Computed values

Ca3NSb in Pm-3m by PBEsol → elastic tensor component C44 52.24 GPa, Poisson's ratio (Voigt–Reuss–Hill average) 0.168, aggregate compressional wave velocity V_P 5.903 km/s, isotropic aggregate V_S 3.728 km/s, Debye temperature from elastic wave velocities 434.1 K
half-Heusler NbFeBi by PBEsol → elastic tensor component C44 43.84 GPa, Poisson's ratio (Voigt–Reuss–Hill average) 0.332, aggregate compressional wave velocity V_P 4.743 km/s, isotropic aggregate V_S 2.380 km/s, Debye temperature from elastic wave velocities 302.9 K
GaBP2 in P-4m2, no. 115, -1.5% biaxial strain in the (001) plane by PBEsol → elastic tensor component C44 99.93 GPa, E(ε) − E(0) 5.430 meV per atom, avg. in-plane stress (+ = tension) -3.518 GPa, Poisson's ratio (Voigt–Reuss–Hill average) 0.232, aggregate compressional wave velocity V_P 7.807 km/s, isotropic aggregate V_S 4.611 km/s
half-Heusler MgCuBi in F-43m, no. 216 by PBEsol → elastic tensor component C44 36.23 GPa, Poisson's ratio (Voigt–Reuss–Hill average) 0.283, aggregate compressional wave velocity V_P 3.736 km/s, isotropic aggregate V_S 2.055 km/s, Debye temperature from elastic wave velocities 246.3 K
TiNbSi2 in R-3m by PET-MAD-S 1.6 (machine-learned potential) → elastic tensor component C44 108.3 GPa, Poisson's ratio (Voigt–Reuss–Hill average) 0.323, aggregate compressional wave velocity V_P 6.405 km/s, isotropic aggregate V_S 3.273 km/s, Debye temperature from elastic wave velocities 429.3 K
alpha-tantalum, at 4 GPa by PBEsol → elastic tensor component C44 78.84 GPa, Poisson's ratio (Voigt–Reuss–Hill average) 0.354, aggregate compressional wave velocity V_P 4.300 km/s, isotropic aggregate V_S 2.044 km/s, Debye temperature from elastic wave velocities 264.4 K [experiment: Ta (Im-3m) at ambient pressure: Poisson's ratio 0.34 (polycrystal, annealed, commercial purity), longitudinal speed of sound 4.24 km/s (293 K), transverse speed of sound 2.09 km/s (polycrystal), Debye temperature 250 K (calorimetric, low-temperature limit); Ta (bcc, Im-3m) at ambient pressure: C44 82.5 GPa (298 K)]
Cu2MoRu in P4/mmm, no. 123 by PET-MAD-S 1.6 (machine-learned potential) → elastic tensor component C44 90.09 GPa, Poisson's ratio (Voigt–Reuss–Hill average) 0.401, aggregate compressional wave velocity V_P 4.867 km/s, isotropic aggregate V_S 1.977 km/s, Debye temperature from elastic wave velocities 281.7 K
SiTiN2 in R-3m, no. 166 by PET-MAD-S 1.6 (machine-learned potential) → elastic tensor component C44 214.4 GPa, Poisson's ratio (Voigt–Reuss–Hill average) 0.175, aggregate compressional wave velocity V_P 10.38 km/s, isotropic aggregate V_S 6.517 km/s, Debye temperature from elastic wave velocities 1044 K